First-principles data

formula & space group & theory & result & experimental value \\
\hline
FeNiRh2 & I4/mmm & r2SCAN meta-GGA & maximum spin moment within an atomic sphere 3.28 μ_B & - \\
CrPd12Sb3 & P4/mmm & r2SCAN meta-GGA & maximum spin moment within an atomic sphere 3.59 μ_B & - \\
La2GaGe & P21/m & r2SCAN meta-GGA & maximum spin moment within an atomic sphere 0.18 μ_B & - \\
iron monoaluminide & P4/mmm & r2SCAN meta-GGA & maximum spin moment within an atomic sphere 2.27 μ_B & FeAl (Pm-3m): ordered moment = 0 μB (for Fe) \\
NpSe3 & P21/m & r2SCAN+rVV10 & maximum spin moment within an atomic sphere 3.07 μ_B & - \\
PuCoC2 & Amm2 & r2SCAN meta-GGA & maximum spin moment within an atomic sphere 4.48 μ_B & - \\
ScCo2Ga3 & Cmcm & r2SCAN meta-GGA & maximum spin moment within an atomic sphere 0.67 μ_B & - \\
RaMnS2 & Cmcm & r2SCAN+rVV10 & maximum spin moment within an atomic sphere 3.99 μ_B & - \\
Tl3Pu2SnTe6 & C2/m & r2SCAN+rVV10 & maximum spin moment within an atomic sphere 4.81 μ_B & - \\
Mg2NbMoO6 & R3 & r2SCAN+U & maximum spin moment within an atomic sphere 1.71 μ_B & - \\
Y4ZnIn & P4/mmm & r2SCAN meta-GGA & maximum spin moment within an atomic sphere 0.34 μ_B & - \\
FeCuZn3 & P21/m & r2SCAN meta-GGA & maximum spin moment within an atomic sphere 2.79 μ_B & - \\
ZrVO4 & Cmmm & r2SCAN+U & maximum spin moment within an atomic sphere 0.83 μ_B & - \\
MnSc2NpO8 & Cmmm & r2SCAN+U & maximum spin moment within an atomic sphere 2.61 μ_B & - \\
Mg(VO)2(PO4)2 & P21/c & r2SCAN+U & maximum spin moment within an atomic sphere 0.73 μ_B; stabilization energy of the best altermagnetic state over the best competing magnetic state -4.1 meV per magnetic atom & - \\
MgVSi2O6 & C2/c & r2SCAN+U & maximum spin moment within an atomic sphere 2.22 μ_B & - \\
GdAuAs2 & Pnma & r2SCAN meta-GGA & maximum spin moment within an atomic sphere 7.04 μ_B; stabilization energy of the best altermagnetic state over the best competing magnetic state -8.0 meV per magnetic atom & - \\
KOsCl6 & C2/c & r2SCAN+rVV10 & maximum spin moment within an atomic sphere 1.62 μ_B; stabilization energy of the best altermagnetic state over the best competing magnetic state -11 meV per magnetic atom & - \\
Ti3Co4Cu & R-3m & r2SCAN meta-GGA & maximum spin moment within an atomic sphere 1.19 μ_B & - \\
Ti2CuAu & P4/mmm & r2SCAN meta-GGA & maximum spin moment within an atomic sphere 0.75 μ_B & - \\
U2Cu2As3O & P4/nmm & r2SCAN meta-GGA & maximum spin moment within an atomic sphere 2.29 μ_B & - \\
CuInF5 & C2/c & r2SCAN+U & maximum spin moment within an atomic sphere 0.81 μ_B; average spin splitting in the highest 1 eV of occupied states 0.043 eV; mean spin splitting ⟨ΔEs⟩ of the empty bands (lowest 1 eV) 0.049 eV; stabilization energy of the best altermagnetic state over the best competing magnetic state -0.2 meV per magnetic atom & - \\
Pb2V3O9 & Cc & r2SCAN+U & maximum spin moment within an atomic sphere 0.71 μ_B; stabilization energy of the best altermagnetic state over the best competing magnetic state -0.7 meV per magnetic atom & - \\
WMnAl & I4mm & r2SCAN meta-GGA & maximum spin moment within an atomic sphere 0.53 μ_B & - \\
Y3Co2Ag & P4/mmm & r2SCAN meta-GGA & maximum spin moment within an atomic sphere 1.45 μ_B & - \\
Cr4Rh3Pt & Pmma & r2SCAN meta-GGA & maximum spin moment within an atomic sphere 2.97 μ_B; stabilization energy of the best altermagnetic state over the best competing magnetic state -88 meV per magnetic atom & - \\
Sr2GaTiS5 & Cmc21 & r2SCAN meta-GGA & maximum spin moment within an atomic sphere 0.79 μ_B; average spin splitting in the highest 1 eV of occupied states 0.001 eV; mean spin splitting ⟨ΔEs⟩ of the empty bands (lowest 1 eV) 0.006 eV; stabilization energy of the best altermagnetic state over the best competing magnetic state 0.0 meV per magnetic atom & - \\
TiCo6Ga5 & Cmmm & r2SCAN meta-GGA & maximum spin moment within an atomic sphere 0.88 μ_B & - \\
Nb3FeRu2 & Cmmm & r2SCAN meta-GGA & maximum spin moment within an atomic sphere 2.33 μ_B & - \\
C26H24MnN6O2S2 & P-1 & r2SCAN+rVV10 & maximum spin moment within an atomic sphere 4.11 μ_B & - \\
KCuPu2S4 & Cmcm & r2SCAN meta-GGA & maximum spin moment within an atomic sphere 4.70 μ_B & - \\
Zr5MnSb2 & I4/mcm & r2SCAN meta-GGA & maximum spin moment within an atomic sphere 3.53 μ_B & - \\